Table 4. Ionization potential of some elements
Element	IE (eV)
rhodium	7.46
astatine	9.32
nitrogen	14.53
erbium	6.11